At the DFT (r2SCAN) level, CaNiRh₂Ga₄ [No. 166] shows a maximum ρλ over the transport axes of 42.6 ×10⁻¹⁶ Ω m².
At the DFT (r2SCAN) level, Yb₆Cu₂₂Zn [No. 225] shows a net magnetization of 0.00 μB per atom.
According to DFT (r2SCAN), Zn₂MnN₃ [No. 36] has a shear modulus μ of 72.6 GPa, an E-modulus of 191 GPa, a Poisson's ratio of 0.32, a theoretical density of 5.64 g/cm^3, a B of 173 GPa and a Ranganathan–Ostoja-Starzewski anisotropy index of 0.10.
At the DFT (r2SCAN) level, Ir₂GeSi [No. 11] shows a maximum ρλ over the transport axes of 27.9 ×10⁻¹⁶ Ω m².
According to r2SCAN with spin–orbit coupling, electrons as charge carriers in Ge(PO₄)F [No. 62] has a Seebeck coefficient at 900 K and a carrier concentration of 1e+18 cm⁻³ of -553 μV/K, a Seebeck coefficient at 900 K and a carrier concentration of 1e+19 cm⁻³ of -356 μV/K and a Seebeck coefficient at 900 K and a carrier concentration of 1e+20 cm⁻³ of -172 μV/K.
According to r2SCAN+U, Bi2NiMnO6 [R3] has a magnetic ordering (Curie) temperature of 149 K, a mean-field ordering temperature of 221 K, a Curie-Weiss temperature θCW of 204 K, a spin-wave bandwidth of 102 meV, a spin-wave exchange stiffness D of 87 meV Å² and an exchange stiffness of 1.5 pJ/m. When Bi2NiMnO6 (B-site ordered double perovskite) is measured, the Curie temperature is 140 K. When Bi2NiMnO6 (C2) is measured, the Curie-Weiss temperature is 140 K (roughly, from the magnetic susceptibility, on a polycrystal).
At the DFT (PBEsol) level, Cd substituting for Ir in NbIr [P4/mmm] (1 in 16) shows an average DOS within approximately ±0.4 eV of the Fermi level of 0.763 states/eV per atom.
According to TASK, C₅H₁₀N₁₀S₂ [No. 2] (remark: doubtful) has a conduction-band effective mass of 3.53 m_0.
At the PET-OMat-S (machine-learned potential) level, Ag₂HgSiS₂Te₂ [No. 39] shows a volume of 28.5 A^3/atom.
According to DFT (PBEsol), SnSi₆C [No. 8] has a bulk modulus of 97 GPa.
At the DFT (r2SCAN) level, Y₄HfPd₁₅ [No. 123] shows an electronic DOS at the Fermi energy of 0.27 per eV per atom.
According to hybrid DFT (HSE06), PdPt2Se4 [Fd-3m] has a calculated band gap including spin-orbit coupling of 0.00 eV.
At the hybrid DFT (HSE06) level, the (Zn_Si + Fᵢ) complex in silicon (Si) shows a binding energy for EF at the VBM (energy cost of separating the pair) of 1.07 eV, a binding energy for EF at midgap (energy cost of separating the pair) of 1.45 eV, a binding energy for EF at the CBM (energy cost of separating the pair) of 0.83 eV and a binding energy for neutral defects (energy cost of separating the pair) of 2.14 eV.
According to DFT (r2SCAN), EuRhTeO₆ [No. 163] has a mean atoms-in-molecules (AIM) basin volume for Eu of 16.3 Å³, a mean atoms-in-molecules (AIM) basin volume for Rh of 11.7 Å³, a mean atoms-in-molecules (AIM) basin volume for Te of 8.7 Å³ and a mean atoms-in-molecules (AIM) basin volume for O of 13.6 Å³.
At the r2SCAN with HSE06 band edges level, the Mo_As defect in Li₄InAsO₆ [No. 5] (in the growth environment that most promotes this defect) (remark: further charges may be stable) shows a ΔHf (EF = E_VBM + Eg/2) of -0.23 eV.
According to r2SCAN+U, braunite (Mn₇SiO₁₂) (evaluated at temperature T = 300 K) has a phonon frequency below which 50% of the heat is carried for a grain size of 100 nm of 83 cm^-1 and a phonon frequency below which 90% of the heat is carried for a grain size of 100 nm of 243 cm^-1.
According to DFT (r2SCAN), the Hfᵢ× defect in Hf₆C₅ [No. 166] (supercell size: 33 atoms) has a largest atomic shift in the host crystal of 0.458 Å.
According to r2SCAN+rVV10, La₄GeAsS₂ [No. 10] has an ωp of 3.26 eV, an RMS Fermi velocity of 6.44 ×10⁵ m/s, a ρλ of 29.8 ×10⁻¹⁶ Ω m², a ħω_p,min of 3.24 eV, a plasma frequency along the direction where it is highest of 3.29 eV and a ρλ product along the best axis of 29.3 ×10⁻¹⁶ Ω m².
According to r2SCAN+U, Mn₄OF₆ [No. 186] has a conduction-band effective mass of 0.52 m_0.
At the r2SCAN+rVV10 level, C₃₀H₄₀Br₂O₂S₂ [No. 2] shows an electron effective mass at 3° from the b axis of 0.88 m_0 and an electron effective mass me* at 5° from a of 18 m_0.
According to DFT (r2SCAN), ScRu₆As₄ [No. 187] has a PDOS(EF) of scandium 3d orbitals per eV per atom of Sc of 0.34, a PDOS(EF) of ruthenium 4d orbitals per eV per atom of Ru of 0.58, a PDOS(EF) of arsenic 4s orbitals per eV per atom of As of 0.040 and a PDOS(EF) of arsenic 4p orbitals per eV per atom of As of 0.14.
According to DFT (r2SCAN), vanadium pentoxide (V₂O₅) [No. 12] has a ΔEf of -2.46 eV atom⁻¹. In the lab, V2O5 (Pmmn) shows a formation enthalpy of -1600 kJ/mol (298 K).
According to hybrid DFT (HSE06), SrSbO₂F [No. 11] has a calculated minimum vertical gap between the valence and conduction bands of 4.15 eV, a calculated band gap including spin-orbit coupling of 3.95 eV and a calculated smallest direct gap including spin–orbit coupling (SOC) of 4.14 eV.
At the r2SCAN+rVV10 level, HgGeSb₂ [No. 122] shows a real part of the dielectric function at 633 nm of 11 and an imaginary dielectric function ε2(633 nm) of 12.
At the DFT (r2SCAN) level, Zr2IrGa2 [P4/mbm] shows a ΔEf of -0.81 eV atom⁻¹.
According to WC, ZrNiGa [No. 189] has an average DOS within approximately ±0.2 eV of the Fermi level of 0.412 states/eV per atom.
At the DFT (r2SCAN) level, SrY₅ [No. 38] shows a d ln M/d ln V of 0.33 and a B of 34.0 GPa.
At the DFT (PBEsol) level, AgHg₂AlTe₄ [No. 121] (temperature: 300) shows a lattice thermal conductivity along the most conductive direction at 300 K from the Boltzmann transport equation with PBEsol of 1.17 W/mK, an average lattice thermal conductivity of the isotopically pure crystal at 300 K (BTE, PBEsol) of 1.09 W/mK, a four-phonon scattering fraction for heat-carrying phonons at 300 K (BTE, PBEsol) of 34.0 %, a phonon mean free path at 50% cumulative lattice thermal conductivity at 300 K (BTE, PBEsol) of 73.4 nm, an a-axis lattice thermal conductivity at 300 K (BTE, PBEsol) of 1.17 W/mK and a lattice thermal conductivity along the b axis at 300 K from the Boltzmann transport equation with PBEsol of 1.17 W/mK.
According to Stillinger-Weber (force field), an ultrathin sheet of tungsten disulfide (WS₂) (biaxially strained in plane by -0.5%) (remark: without LO-TO splitting) has a highest phonon wavenumber at q = 0 (without LO–TO splitting) of 486 cm^-1.
At the DFT (r2SCAN) level, PdGaF6 [P-1] shows a stiffness matrix element C11 of 83.7 GPa, a stiffness matrix element C12 of 2.7 GPa, a stiffness matrix element C13 of 39.6 GPa, a stiffness matrix element C22 of 77.0 GPa, a stiffness matrix element C23 of 40.3 GPa and a stiffness matrix element C33 of 108 GPa.
At the r2SCAN+rVV10 level, Y2NpO6 [Immm] (remark: the magnetic order is undecided) shows a net magnetization of 0.11 μB per atom.
At the DFT (r2SCAN) level, CaLaZn2Si2 [P-3m1] shows a La quadrupolar coupling constant CQ (absolute value) of 9.80 MHz, a highest zero-field quadrupole resonance frequency of the La nuclei of 2.10 MHz, a zinc electric field gradient (Vzz) of 7.59 ×10²¹ V/m², a zinc electric field gradient (EFG) asymmetry parameter of 0.00, a Zn quadrupolar coupling constant CQ (absolute value) of 22.4 MHz and a highest zero-field quadrupole resonance frequency of the Zn nuclei of 6.71 MHz.